Crystal	Symmetry	Method	Result	expt.
tetragonal BeGeSb2	I-42d	r²SCAN	calculated smallest direct gap 0.62 eV	-
orthorhombic CrScMnTe4	Imma	HSE06	calculated smallest direct gap 0.97 eV	-
monoclinic SnZnSbAs	Cc	GW (G₀W₀@HSE06)	calculated smallest direct gap 0.59 eV; Z(VBM) 0.76; QP weight at the CBM 0.77; calculated electronic band gap Eg with SOC included 0.50 eV; calculated SOC-corrected minimum direct gap 0.50 eV	-
trigonal Sr2As3O9I	P-3	HSE06	calculated smallest direct gap 3.84 eV	-
monoclinic tantalum tetrachloride	C2/m	rVV10	calculated smallest direct gap 1.10 eV	-
orthorhombic In2Ca3As4	Pnnm	GW (G₀W₀@r²SCAN)	calculated smallest direct gap 1.08 eV; Z(VBM) 0.76; QP weight at the CBM 0.78; calculated electronic band gap Eg with SOC included 1.03 eV; calculated SOC-corrected minimum direct gap 1.03 eV	-
high tridymite (silica)	-	HSE06	calculated smallest direct gap 7.16 eV; calculated electronic band gap Eg with SOC included 7.15 eV	SiO2 (P42/mnm): optical gap 8.75 eV (single crystal, 290 K, optical absorption threshold); SiO2 (amorphous, fused silica): band gap 8.7 eV
rhombohedral InAsO3	R3m	HSE06	calculated smallest direct gap 4.97 eV	-
monoclinic WCuBa2O6	C2/m	HSE06	calculated smallest direct gap 3.56 eV; calculated electronic band gap Eg with SOC included 3.53 eV	-
triclinic CsSb2Se4	P-1	HSE06	calculated smallest direct gap 1.95 eV; calculated electronic band gap Eg with SOC included 1.55 eV; calculated SOC-corrected minimum direct gap 1.90 eV	-
monoclinic Sr6S5	C2/m	HSE06	calculated smallest direct gap 0.78 eV; calculated electronic band gap Eg with SOC included 0.71 eV	-
monoclinic Be4MgCaP4	P2/m	HSE06	calculated smallest direct gap 1.46 eV	-